Q: What does r2SCAN meta-GGA give for B<sub>6</sub>O<sub>12</sub>SZn<sub>4</sub> (space group I-43m)?
A: The strongest Raman line is 186 cm-1, the strongest Raman line percent of area is 40, the strongest Raman line efficiency is 13 ×10⁻⁹ per cm per sr, the total Raman efficiency is 32 ×10⁻⁹ per cm per sr and the mean electronic permittivity is 3.26.

Task: estimate the r2SCAN meta-GGA result for dilithium peroxide (space group P-62m).
Answer: strongest Raman line 864 cm-1, strongest Raman line percent of area 66, strongest Raman line efficiency 470 ×10⁻⁹ per cm per sr, total Raman efficiency 720 ×10⁻⁹ per cm per sr and mean electronic permittivity 2.74

Task: estimate the r2SCAN meta-GGA result for gugiaite (BeCa<sub>2</sub>O<sub>7</sub>Si<sub>2</sub>).
Answer: strongest Raman line 911 cm-1, strongest Raman line percent of area 35, strongest Raman line efficiency 28 ×10⁻⁹ per cm per sr, total Raman efficiency 80 ×10⁻⁹ per cm per sr and mean electronic permittivity 2.85

Task: estimate the r2SCAN meta-GGA result for AsCa<sub>2</sub>O<sub>7</sub>V (space group Cm).
Answer: strongest Raman line 892 cm-1, strongest Raman line percent of area 28, strongest Raman line efficiency 140 ×10⁻⁹ per cm per sr, total Raman efficiency 490 ×10⁻⁹ per cm per sr and mean electronic permittivity 3.16

Q: What does r2SCAN+rVV10 and r2SCAN give for Ba<sub>3</sub>Hf<sub>2</sub>Se<sub>7</sub> (space group I4/mmm)?
A: The strongest Raman line is 217 cm-1, the strongest Raman line percent of area is 49, the strongest Raman line efficiency is 970 ×10⁻⁹ per cm per sr, the total Raman efficiency is 2000 ×10⁻⁹ per cm per sr and the mean electronic permittivity is 7.90.

Task: estimate the r2SCAN meta-GGA result for pyrochlore lanthanum zirconium oxide.
Answer: strongest Raman line 293 cm-1, strongest Raman line percent of area 65, strongest Raman line efficiency 370 ×10⁻⁹ per cm per sr, total Raman efficiency 560 ×10⁻⁹ per cm per sr and mean electronic permittivity 4.46

Task: estimate the r2SCAN meta-GGA result for Ag3HfF7 (space group Cm).
Answer: strongest Raman line 81 cm-1, strongest Raman line percent of area 20, strongest Raman line efficiency 42 ×10⁻⁹ per cm per sr, total Raman efficiency 200 ×10⁻⁹ per cm per sr and mean electronic permittivity 2.91

Q: What does r2SCAN meta-GGA give for ordered In<sub>1.5</sub>Ga<sub>0.5</sub>O<sub>3</sub> (space group Cmc2<sub>1</sub>)?
A: The strongest Raman line is 178 cm-1, the strongest Raman line percent of area is 24, the strongest Raman line efficiency is 110 ×10⁻⁹ per cm per sr, the total Raman efficiency is 440 ×10⁻⁹ per cm per sr and the mean electronic permittivity is 4.44.

Task: estimate the r2SCAN meta-GGA result for MgZnSi2As4 (space group I-4).
Answer: strongest Raman line 136 cm-1, strongest Raman line percent of area 32, strongest Raman line efficiency 1100 ×10⁻⁹ per cm per sr, total Raman efficiency 3600 ×10⁻⁹ per cm per sr and mean electronic permittivity 9.90

Q: What does r2SCAN meta-GGA give for ordered Ge<sub>0.3125</sub>Si<sub>0.6875</sub> (space group P1)?
A: The strongest Raman line is 497 cm-1, the strongest Raman line percent of area is 11, the strongest Raman line efficiency is 1100 ×10⁻⁹ per cm per sr, the total Raman efficiency is 11000 ×10⁻⁹ per cm per sr and the mean electronic permittivity is 12.61.

Q: What does r2SCAN meta-GGA give for BaBi<sub>6</sub>O<sub>20</sub>P<sub>4</sub> (space group P-1)?
A: The strongest Raman line is 170 cm-1, the strongest Raman line percent of area is 9, the strongest Raman line efficiency is 83 ×10⁻⁹ per cm per sr, the total Raman efficiency is 910 ×10⁻⁹ per cm per sr and the mean electronic permittivity is 4.15.

Q: What does r2SCAN meta-GGA give for tetragonal hafnium(IV) oxide?
A: The strongest Raman line is 314 cm-1, the strongest Raman line percent of area is 55, the strongest Raman line efficiency is 220 ×10⁻⁹ per cm per sr, the total Raman efficiency is 400 ×10⁻⁹ per cm per sr and the mean electronic permittivity is 4.73.
Measurements on HfO2 (phase not stated) find an electronic permittivity of 4 (refractive index squared).

Task: estimate the r2SCAN meta-GGA result for Ru<sub>3</sub>Si<sub>2</sub>Y (space group P6/mmm).
Answer: strongest Raman line 302 cm-1

Q: What does r2SCAN+rVV10 and r2SCAN give for W2MoSe4S2 (space group P3m1)?
A: The strongest Raman line is 254 cm-1, the strongest Raman line percent of area is 30, the strongest Raman line efficiency is 1200 ×10⁻⁹ per cm per sr, the total Raman efficiency is 4000 ×10⁻⁹ per cm per sr and the mean electronic permittivity is 11.25.

Q: What does r2SCAN+rVV10 and r2SCAN give for S<sub>2</sub>Sb<sub>2</sub>Te (space group R3m)?
A: The strongest Raman line is 135 cm-1, the strongest Raman line percent of area is 40, the strongest Raman line efficiency is 160000 ×10⁻⁹ per cm per sr, the total Raman efficiency is 390000 ×10⁻⁹ per cm per sr and the mean electronic permittivity is 20.58.

Q: What does r2SCAN+rVV10 and r2SCAN give for 2H-moly disulfide (space group P6<sub>3</sub>/mmc)?
A: The strongest Raman line is 384 cm-1, the strongest Raman line percent of area is 54, the strongest Raman line efficiency is 2300 ×10⁻⁹ per cm per sr, the total Raman efficiency is 4400 ×10⁻⁹ per cm per sr and the mean electronic permittivity is 11.72.
Experimentally, it has an electronic permittivity of 15.2 (single crystal, in the basal plane, oscillator fit to polarized infrared reflectance).